V4FeRu3 (Pmmm, orthorhombic)
functional: r2SCAN meta-GGA
interband ε2 at 0.5 eV: 63
interband ε2 at 0.75 eV: 58
interband ε2 at 1 eV: 43
interband ε2 at 1.25 eV: 36
interband ε2 at 1.5 eV: 32
interband ε2 at 2 eV: 29

Ce3N2Te2 (C2/m)
functional: r2SCAN meta-GGA
net magnetization: 0.13 T
spin polarisation at the Fermi level: 100 %

D03 Fe3Ge
functional: r²SCAN + spin-orbit coupling
spin magnetisation: 1.77 T
measured: saturation moment per atom = 1.323 μB (saturation magnetisation)

cubic BeTe(100)/tetragonal CaGeN2(001) heterointerface
functional: r²SCAN+rVV10 with HSE06 band edges
valence band discontinuity ΔEv (positive if higher in BeTe): 2.02 eV
conduction band discontinuity ΔEc (positive if higher in BeTe): 0.394 eV

bixbyite In2O3, O(i)-O(i) complex
functional: PBE0
E(2+/+) - E_VBM: 1.07 eV
E(+/0) - E_VBM: 1.48 eV
E(0/2-) - E_VBM: 2.79 eV

perovskite RbPdF3, at 300 K
functional: r2SCAN meta-GGA
lattice heat conductivity: 2.0 W/(m K)
lattice thermal conductivity without isotope scattering: 2.0 W/(m K)
lattice thermal conductivity of a polycrystal with 100 nm grains: 1.8 W/(m K)
lattice thermal diffusivity: 0.82 mm²/s
volumetric heat capacity at constant volume: 2.38 MJ/(m³ K)
anharmonic phonon linewidth as a percentage of phonon frequency (weighted by heat capacity): 6.6

β-La2WO6
functional: r2SCAN meta-GGA
remark: signs depend on the cell's orientation
piezoelectric charge constant (d14): -9.4 pC/N
piezoelectric charge constant (d25): -10.6 pC/N
piezoelectric charge constant (d36): 8.7 pC/N

MgHgSe2 (P3m1)
functional: r²SCAN and r²SCAN+rVV10
static dielectric constant κ: 12.4

MgCdZn2O4 (R3m, rhombohedral)
functional: HSE06 hybrid DFT
remark: doubtful: it includes the strain energy of another functional's geometry
E_form: -1.66 eV/atom

BaAg2SiTe3Se (Cm, monoclinic)
functional: r²SCAN+rVV10
ΔE(VB1–VB2): 1.24 eV

Ca5Al3 (I4/mcm, tetragonal)
functional: r2SCAN meta-GGA
K0: 30 GPa

CdSn0.9Si0.1As2 (I-42d, tetragonal), configurationally random alloy
functional: r²SCAN+rVV10
E_form: -0.18 eV/atom

ScZr6In (P-6m2, hexagonal)
functional: r2SCAN meta-GGA
volume-normalized absorption cross section of a small nanosphere in water (400–700 nm): 13 μm²/μm³
volume-normalized absorption cross section of a small nanosphere in water (700–1350 nm): 4.3 μm²/μm³

Ba5Sb2OS (P4/mmm, tetragonal)
functional: r²SCAN+rVV10 shifted to the HSE06 gap
no(589 nm): 3.15
nc(589 nm): 3.32

lithiowodginite (LiTa3O8), Mn(Li) center
functional: r²SCAN with HSE06 band edges
remark: further charges may be stable
E(5+/3+) - E_VBM: 0.35 eV
E_CBM - E(5+/3+): 4.59 eV
E(3+/2+) - E_VBM: 1.90 eV
E_CBM - E(3+/2+): 3.04 eV
E(2+/+) - E_VBM: 2.38 eV
E_CBM - E(2+/+): 2.56 eV

VFe2Co (P4/mmm, tetragonal)
functional: r2SCAN meta-GGA
elastic constant C11: 272 GPa
elastic constant C12: 73.6 GPa
elastic constant C13: 125 GPa
elastic constant C33: 254 GPa
elastic constant C44: 117 GPa
elastic constant C66: 72.7 GPa

Ti3Zn2N (P4132)
functional: DFT (PBEsol)
E_form: -0.83 eV/atom

LaPd4As2 (P42/mnm)
functional: r2SCAN meta-GGA
zz component of the La electric-field-gradient tensor in its principal axis system: -5.06 ×10²¹ V/m²
EFG asymmetry parameter η at the La site: 0.60
absolute value of the nuclear quadrupole coupling constant of lanthanum: 25.2 MHz
position of the highest-frequency peak in the lanthanum NQR spectrum: 5.20 MHz
zz component of the As electric-field-gradient tensor in its principal axis system: -14.4 ×10²¹ V/m²
EFG asymmetry parameter η at the As site: 0.66

Mo3S5Se (P3m1, trigonal)
functional: HSE06+D3(BJ)
calculated lowest direct bandgap: 1.655 eV

C19H16AuClN2 (Cc, monoclinic)
functional: HSE06 hybrid DFT
calculated minimum direct band gap: 3.73 eV
calculated fundamental gap including spin–orbit effects: 3.68 eV
calculated minimum direct band gap with spin-orbit coupling: 3.72 eV

chalcopyrite ZnSnAs2, p-type carriers
functional: r²SCAN + spin-orbit coupling
remark: The undoped crystal's own electrons and holes change the coefficient by 10 μV/K or more up to 10¹⁸ per cm³ at 600 K and up to 10¹⁹ at 900 K, and the second set's often at heavier doping and lower temperature too. Those values, of which some even have their sign reversed, hang on the gap, and on giving electrons and holes the same relaxation time. r2SCAN usually makes a gap too narrow. HSE06 gives these bands a gap of 0.71 eV
thermopower S with 1e+18 carriers/cm³ at 600 K: 231 μV/K
thermopower S with 1e+19 carriers/cm³ at 600 K: 346 μV/K
thermopower S with 1e+20 carriers/cm³ at 600 K: 180 μV/K
thermopower S with 1e+21 carriers/cm³ at 600 K: 73 μV/K

HfZr2VN4 (C2, monoclinic), spins alternating (110) planes
functional: HISS
density of states N(E) averaged over approximately EF ± 0.4 eV: 0.181 states/eV per atom
highest spin moment of any atom: 2.288 μ_B
ΔE with respect to the FM-initialized state: -43.45 meV per V atom

Ca4GeN4 (P-1)
functional: HSE06 hybrid DFT
calculated minimum direct band gap: 2.58 eV
calculated fundamental gap including spin–orbit effects: 2.58 eV

Al3P2N (P-4m2)
functional: r2SCAN meta-GGA
remark: doubtful
lattice thermal conductivity κL along c at room temperature: 21.11 W/(m K)

CoCu2Al4 (R-3m, rhombohedral)
functional: PBEsol+DMFT
largest persistent d-electron local moment in the paramagnet: 0.364 μ_B
largest unscreened (instantaneous) d-shell local moment: 1.396 μ_B

RbBa4F10 (I4/mmm, tetragonal)
functional: r2SCAN meta-GGA
dNN(Ba–F): 2.67 Å
dNN(Rb–F): 2.86 Å

NiW (Pm-3m, cubic)
functional: r2SCAN meta-GGA
atomic volume: 13.2 Å³/atom

BaRhPdAl5 (Imm2, orthorhombic)
functional: r2SCAN meta-GGA
ρ × λ (worst axis): 26.8 ×10⁻¹⁶ Ω m²

Ga4SnSe7 (Pc, monoclinic)
functional: r²SCAN+rVV10 and r²SCAN
strongest infrared line wavenumber: 227 1/cm
IIR of the strongest band: 276 km/mol
combined IR intensity of all vibrational modes: 2265 km/mol
maximum polar-mode LO frequency ωLO: 296 1/cm

Ti3Mn3Sn2 (Pn-3m, cubic)
functional: r2SCAN meta-GGA
E_form: -0.25 eV/atom

CdZn3Se4 (P-43m, cubic)
functional: r²SCAN+rVV10
E_form: -0.79 eV/atom

Rb2CuAuO4 (Amm2)
functional: HSE06 hybrid DFT
lowest zone-center optical phonon frequency (negative if imaginary): 56.52 1/cm